[SCAN0] Cl3FPRb [P1, No. 1], constrained to the RbAsCl3F lattice: calculated smallest direct gap = 6.014 eV
[r²SCAN] BeZnSe2 [Pna21], at 6 GPa: calculated smallest direct gap = 3.387 eV
[HSE06+D3(BJ)] SiAs [R3m]: calculated smallest direct gap = 2.115 eV [observed: SiAs (C2/m): band gap 1.45 eV (powder, diffuse reflectance)]
[GGA-PBEsol] Al6P3As2Sb [P3m1]: calculated smallest direct gap = 0.411 eV
[DSH] MgS2Zn [R3m, No. 160]: calculated smallest direct gap = 4.387 eV
[PBEsol+U] CuAlSSe [I212121], +3% biaxial strain in the (010) plane: calculated smallest direct gap = 1.842 eV
[optB88-vdW] AlBGa4P6 [P3m1, No. 156] (remark: doubtful: the cell isn't fully relaxed): calculated smallest direct gap = 0.588 eV
[GGA-PBEsol] Bi2O3 [P31c], -1.2% biaxial strain in the (0001) plane: calculated smallest direct gap = 1.444 eV [observed: unstrained Bi2O3 (β, tetragonal, P-421c): band gap 2.58 eV]
[HSE] BeZnTe2 [P3m1]: calculated smallest direct gap = 2.776 eV
[LAK] CsS2Sc [R-3m, No. 166]: calculated smallest direct gap = 2.941 eV
[HISS+SOC] As5B2Ga2In [R3m, No. 160], external pressure of 3 GPa: calculated smallest direct gap = 0.504 eV
[HSE] Ca3Cu2P4Zn2 [P-3m1, No. 164], -4.5% uniaxial deformation along [0001], cell otherwise fixed: calculated smallest direct gap = 1.002 eV